How well do first-principles methods describe orthorhombic SrRuO3?

Volume: calculated: r²SCAN 12.13 Å³/atom; MACE-MPA-0 (machine-learned potential) 12.54 Å³/atom; PBEsol 11.86 Å³/atom; PBE 12.42 Å³/atom; SevenNet-l3i5 (machine-learned potential) 12.6 Å³/atom; HSE06 12.03 Å³/atom; PET-OMat-S (machine-learned potential) 12.44 Å³/atom | lab: 12.08 Å³/atom (diffraction)
Thermal expansion at 300 K: calculated: r²SCAN 8.3 10⁻⁶/K | lab: 10.3 10⁻⁶/K (mean coefficient, undoped, dilatometry and HT-XRD)